First-principles data

According to PBEsol, harmonic, HfAuGa (P-6m2) (element: Au) has a ratio of the lowest phonon gap's upper edge to its lower (1 if there is no gap) by PBEsol of 1.23, a zero-point energy by PBEsol of 24.4 meV per atom, a vibrational entropy at 298 K by PBEsol of 118.5 J/(mol K), a mean frequency of Au's vibrations by PBEsol of 106 cm⁻¹, a mean force constant of Au by PBEsol of 158 N/m and a root-mean-square displacement of Au along one axis at 0 K by PBEsol of 0.031 Å.

According to PBEsol, harmonic, TaRhGe (Pnma) (element: Ge) has a ratio of the lowest phonon gap's upper edge to its lower (1 if there is no gap) by PBEsol of 1.08, a zero-point energy by PBEsol of 32.7 meV per atom, a vibrational entropy at 298 K by PBEsol of 97.2 J/(mol K), a mean frequency of Ge's vibrations by PBEsol of 228 cm⁻¹, a mean force constant of Ge by PBEsol of 244 N/m and a root-mean-square displacement of Ge along one axis at 0 K by PBEsol of 0.035 Å.

At the PBEsol, harmonic level, SmCuO3 (R-3c) shows a ratio of the lowest phonon gap's upper edge to its lower (1 if there is no gap) by PBEsol of 1.02, a zero-point energy by PBEsol of 56.0 meV per atom and a vibrational entropy at 298 K by PBEsol of 114.5 J/(mol K).

According to PBEsol, harmonic, ZrGe (Cmcm) (element: Ge) has a ratio of the lowest phonon gap's upper edge to its lower (1 if there is no gap) by PBEsol of 1, a zero-point energy by PBEsol of 33.5 meV per atom, a vibrational entropy at 298 K by PBEsol of 61.2 J/(mol K), a mean frequency of Ge's vibrations by PBEsol of 186 cm⁻¹, a mean force constant of Ge by PBEsol of 161 N/m and a root-mean-square displacement of Ge along one axis at 0 K by PBEsol of 0.0377 Å.

At the PBEsol, harmonic level, La3Ga (Pm-3m) (at: R) shows a ratio of the lowest phonon gap's upper edge to its lower (1 if there is no gap) by PBEsol of 1, a zero-point energy by PBEsol of 13.4 meV per atom, a vibrational entropy at 298 K by PBEsol of 213.6 J/(mol K) and a lowest phonon at R (negative if imaginary) by PBEsol of 32 cm⁻¹.

At the PBEsol, harmonic level, ZrPdSb (P63mc) (element: Sb) shows a ratio of the lowest phonon gap's upper edge to its lower (1 if there is no gap) by PBEsol of 1, a zero-point energy by PBEsol of 23.9 meV per atom, a vibrational entropy at 298 K by PBEsol of 118.2 J/(mol K), a mean frequency of Sb's vibrations by PBEsol of 136 cm⁻¹, a mean force constant of Sb by PBEsol of 152 N/m and a root-mean-square displacement of Sb along one axis at 0 K by PBEsol of 0.0355 Å.

According to PBEsol, harmonic, LiNiO2 (I41/amd) has a ratio of the lowest phonon gap's upper edge to its lower (1 if there is no gap) by PBEsol of 1.03, a zero-point energy by PBEsol of 69.0 meV per atom, a vibrational entropy at 298 K by PBEsol of 63.2 J/(mol K) and a harmonic heat capacity at 298 K by PBEsol of 76.0 J/(mol K).

At the PBEsol, harmonic level, Al(OH)3 (R3c) shows a ratio of the lowest phonon gap's upper edge to its lower (1 if there is no gap) by PBEsol of 1.11, a zero-point energy by PBEsol of 179.2 meV per atom, a vibrational entropy at 298 K by PBEsol of 68.6 J/(mol K) and a harmonic heat capacity at 298 K by PBEsol of 87.5 J/(mol K). Experiment gives Al(OH)3 (P21/c) a heat capacity of 93.1 J/(mol K) (298.15 K, calorimetry). Experiment gives Al(OH)3 (gibbsite, P21/c) a standard entropy of 68.45 J/(mol K) (298 K).

According to PBEsol, harmonic, LiMgSn4 (P4/mmm) has a ratio of the lowest phonon gap's upper edge to its lower (1 if there is no gap) by PBEsol of 1.13, a zero-point energy by PBEsol of 20.7 meV per atom, a vibrational entropy at 298 K by PBEsol of 277.8 J/(mol K) and a harmonic heat capacity at 298 K by PBEsol of 144.6 J/(mol K).

At the PBEsol, harmonic level, K3PdC2 (P-31m) shows a ratio of the lowest phonon gap's upper edge to its lower (1 if there is no gap) by PBEsol of 1.25, a zero-point energy by PBEsol of 49.4 meV per atom and a vibrational entropy at 298 K by PBEsol of 219.0 J/(mol K).

According to PBEsol, harmonic, LiOH (I41/acd) has a ratio of the lowest phonon gap's upper edge to its lower (1 if there is no gap) by PBEsol of 3.62, a zero-point energy by PBEsol of 146.3 meV per atom and a vibrational entropy at 298 K by PBEsol of 37.8 J/(mol K). In the lab, LiOH (P4/nmm) shows a standard entropy of 42.81 J/(mol K) (298.15 K, evaluated compilation).

According to PBEsol, harmonic, Ca2CoMnO6 (R-3) has a ratio of the lowest phonon gap's upper edge to its lower (1 if there is no gap) by PBEsol of 1.05, a zero-point energy by PBEsol of 61.7 meV per atom and a vibrational entropy at 298 K by PBEsol of 198 J/(mol K).